According to lab measurements, CeS (NaCl type, Fm-3m, Z = 4) has a unit cell volume of 191.4 Å³. According to lab measurements, SnO2 (rutile, P42/mnm, 6 atoms per cell, 299 K, X-ray diffraction) has a unit cell volume of 71.57 Å³. According to lab measurements, BaZnGe (P63/mmc, Z = 2, diffraction) has a unit cell volume of 166.1 Å³. In the laboratory, U3Si (body-centered tetragonal, I4/mcm, Z = 4, X-ray diffraction) shows a unit cell volume of 314.2 Å³. According to lab measurements, Nb9As7Pd (P-6, 51 atoms per cell, 295 K, diffraction) has a unit cell volume of 858.9 Å³. According to lab measurements, Zn7Sb2O12 (Cmme, 168 atoms per cell, 293 K, diffraction) has a unit cell volume of 1915 Å³. In the laboratory, Nb3Al (Pm-3n, 8 atoms per cell, polycrystal, X-ray diffraction) shows a unit cell volume of 139.2 Å³. According to lab measurements, Ti2O3 (corundum, R-3c, hexagonal axes, Z = 6, 296 K) has a unit cell volume of 313.6 Å³. According to lab measurements, Y (P63/mmc, 2 atoms per cell, 293 K) has a unit cell volume of 66.11 Å³. According to lab measurements, K2SrP2O7 (P21/c, 48 atoms per cell, diffraction) has a unit cell volume of 741.8 Å³. According to lab measurements, Co2TiGa (Fm-3m, 16 atoms per cell, 298 K) has a unit cell volume of 200 Å³. According to lab measurements, Pb2ClOF (Cmme, 20 atoms per cell, diffraction) has a unit cell volume of 413.1 Å³. In the laboratory, CdSeO3 (P21/c, Z = 8, 298 K, diffraction) shows a unit cell volume of 616.7 Å³. In the laboratory, AgI (sphalerite, F-43m, 8 atoms per cell) shows a unit cell volume of 274.9 Å³. In the laboratory, CaFeSeO (orthorhombic layered, corner-shared FeSe2O2 tetrahedra, Pnma, 16 atoms per cell, single crystal, 300 K, Pnma setting, single-crystal XRD) shows a unit cell volume of 303 Å³. In the laboratory, MgCd (Pmma, Z = 2, diffraction) shows a unit cell volume of 85.23 Å³.